Simulation summary

With r2SCAN+rVV10, we obtain for PaU₃Sb₅ (space group P6₃/mcm) a V/N of 27.1 Å³ per atom. With r2SCAN, we obtain for AgAuF₄ (space group P4/mcc) a V/N of 15.1 Å³ per atom. Measurements on AgAuF4 (I4/mcm) find a volume of 15.12 Å³/atom (diffraction). Calculations on Ti2CuAl (space group P4/mmm) with HSE06 yield a V/N of 15.3 Å³ per atom. Calculations on Rb₃TeBr (space group R3c) with r2SCAN+rVV10 yield a V/N of 50.4 Å³ per atom.